First-principles data

When TaAl$_{12}$ (Im-3) is calculated with DFT (r2SCAN), the colour CIELAB (L*) is 87, the colour CIELAB (a*) is 2, the colour CIELAB (b*) is -1 and the colour CIELAB (C*) is 2.
When Y$_2$ZnTe$_4$ (Pnma) is calculated with hybrid DFT (HSE06), the theoretical band gap is 1.67 eV.
When RbAlF$_4$ (Pmmn) (at 300 K) is calculated with DFT (r2SCAN), the median speed (heat carriers along the best direction) is 2.4 km/s and the median lifetime (heat carriers along the best direction) is 0.88 ps.
We ran hybrid DFT (HSE06) on NiO$_2$ (Pnnm) and found that its theoretical least direct gap is 0.58 eV.
When Na2Ba6Mn2Ru2O17 (P63/mmc) is calculated with r2SCAN+U shifted to the HSE06 gap, the onset of direct absorption at 1 per μm is 2.93 eV, the theoretical onset above band gap is 0.06 eV, the onset of direct absorption at 10 per μm is 3.04 eV, the direct absorption at 589 nm is 0.00 per μm and the efficiency of an ideal solar cell 0.5 μm thick by direct absorption is 5.5 %.
When SmMn(SeO$_3$)$_2$Cl (P-1) is calculated with r2SCAN+U, the volume is 15.9 Å³/atom. In the lab, SmMn(SeO3)2Cl (P-1) shows a volume of 15.77 Å³/atom (diffraction).
When MgMn$_2$Rh$_3$ (P4/mmm) is calculated with DFT (r2SCAN), the volume is 14.1 Å³/atom.
We ran hybrid DFT (HSE06) on BaB$_2$TeO$_6$ (R-3) and found that its theoretical least direct gap is 3.83 eV, its theoretical band gap with spin-orbit coupling is 3.73 eV and its theoretical least direct gap with spin-orbit coupling is 3.73 eV.
When a-SnO$_2$-Ga$_2$O$_3$-ZnO (24.7 mol% ZnO and 23.5 mol% Ga$_2$O$_3$, balance SnO$_2$) is calculated with r2SCAN+rVV10 (remark: a learned potential made the glass), the mean Born charge (Ga) is 3.00 e, the mean Born charge (O) is -2.04 e, the mean Born charge (Sn) is 4.03 e and the mean Born charge (Zn) is 2.21 e.
We ran Boltzmann transport at a constant relaxation time (r2SCAN's bands fitted to HSE06's, with spin-orbit coupling) on LaScNi$_2$Bi$_2$ (P-4m2) (temperature: 300, bands: hse06) and found that its Seebeck coefficient without doping at 300 K is 32 μV/K.
We ran DFT (r2SCAN) on SrCu$_2$S$_2$ (Pnma) (at 300 K) and found that its lattice thermal conductivity (a) is 1.1 W/(m K), its lattice thermal conductivity (b) is 1.5 W/(m K) and its lattice thermal conductivity (c) is 1.1 W/(m K).
We ran DFT (r2SCAN) on ZnP4O11 (P21/c) and found that its energy above hull is 0.0 meV/atom, its cohesive energy is 5.07 eV/atom and its density is 2.92 g/cm³.
When LiAgHfTe$_3$ (P2$_1$/m) is calculated with r2SCAN+rVV10, the field gradient Vzz (Li) is 0.097 ×10²¹ V/m², the field gradient's asymmetry (Li) is 0.11, the quadrupole coupling size (Li) is 0.094 MHz, the highest NQR line (Li) is 0.047 MHz, the field gradient Vzz (Ag) is -2.82 ×10²¹ V/m² and the field gradient's asymmetry (Ag) is 0.55.
When LaMgPdGa$_2$ (Imm2) is calculated with DFT (r2SCAN), the reflectance (450 nm) is 50 %, the reflectance (550 nm) is 53 %, the reflectance (633 nm) is 59 % and the reflectance (650 nm) is 59 %.
When Y$_4$FeGa$_6$Ge$_6$ (Im-3m) is calculated with DFT (r2SCAN), the bulk modulus is 81 GPa.
When CoAsS (P2/m) is calculated with DFT (r2SCAN), the shortest distance from Co to another atom is 2.213 Å.
We ran rSCAN on CsNaGeF$_6$ (C2) and found that its theoretical band gap is 6.92 eV.
We ran r2SCAN with HSE06 band edges on AgHf on amorphous ZrO2 (remark: a learned potential made the glass; doubtful) and found that its hole barrier is 4.211 eV.
We ran r2SCAN shifted to the HSE06 gap on Cs2BaP4O12 (I-4) and found that its refractive index at 589 nm (across c) is 1.56 and its refractive index at 589 nm (along c) is 1.58.
When Sr$_2$YNi$_9$ (R-3m) is calculated with DFT (r2SCAN), the field gradient Vzz (Sr) is -2.58 ×10²¹ V/m², the field gradient's asymmetry (Sr) is 0.00, the quadrupole coupling size (Sr) is 19.1 MHz, the highest NQR line (Sr) is 3.18 MHz, the field gradient Vzz (Y) is 8.43 ×10²¹ V/m² and the field gradient's asymmetry (Y) is 0.00.
We ran r2SCAN+rVV10 on LaIrIn$_2$Te (P4/mmm) and found that its resistivity times mean free path along worst axis is 56.1 ×10⁻¹⁶ Ω m².
We ran r2SCAN+U on Sr2LaMn2O7 (I4mm) and found that its states at the Fermi level is 0.078 per eV per atom.
We ran DFT (r2SCAN) on AuScAs$_2$O$_7$ (C2) and found that its non-polar reference's energy above the crystal is 513 meV/atom.
We ran DFT (r2SCAN) on URhGa5 (P4/mmm) and found that its density is 9.05 g/cm³.
When the (1 0 1) face of YNiSi (Pnma) (Y-terminated, with YNiSi beneath) is calculated with DFT (r2SCAN), the surface energy is 1.14 J/m2.
When CsKMnCl4 (P21/m) is calculated with hybrid DFT (HSE06), the theoretical least direct gap is 5.34 eV.
We ran r2SCAN+rVV10 on Bi2Sb2Te3Se3 (R3m) and found that its mean on site force constant (Bi) is 81 N/m, its mean on site force constant (Sb) is 76 N/m, its mean on site force constant (Te) is 78 N/m and its mean on site force constant (Se) is 63 N/m.
We ran DFT (r2SCAN) on Zn4Al3 (P-1) and found that its interband ε2 (0.5 eV) is 88, its interband ε2 (0.75 eV) is 30, its interband ε2 (1 eV) is 12, its interband ε2 (1.25 eV) is 7.0, its interband ε2 (1.5 eV) is 5.6 and its interband ε2 (2 eV) is 20.
We ran HSE06 + SOC on half-Heusler LiZnAs and found that its undoped Seebeck coefficient with scattering by density of states (900 K) is -467 μV/K.
We ran hybrid DFT (HSE06) on holes in TlTbSe$_2$ (R-3m) and found that its Seebeck coefficient at 900 K (doping 1e+18 per cm³) is 478 μV/K, its Seebeck coefficient at 900 K (doping 1e+19 per cm³) is 284 μV/K and its Seebeck coefficient at 900 K (doping 1e+20 per cm³) is 119 μV/K.
We ran r2SCAN+rVV10 on Ir(111) on MgO(001) (rock salt structure) (remark: this method failed a lab check: a work of adhesion's change between two substrates) and found that its work of separation is 0.87 J/m², its work of adhesion (at most twice the metal's surface energy) is 0.87 J/m² and its contact angle is 135 degrees.
When LaMgNiIn$_3$ (Pmma) is calculated with DFT (r2SCAN), the states at the Fermi level per eV per atom of its element (La 5d) is 0.40, the states at the Fermi level per eV per atom of its element (La 4f) is 0.068, the states at the Fermi level per eV per atom of its element (Ni 3d) is 0.35, the states at the Fermi level per eV per atom of its element (In 5s) is 0.061 and the states at the Fermi level per eV per atom of its element (In 5p) is 0.17.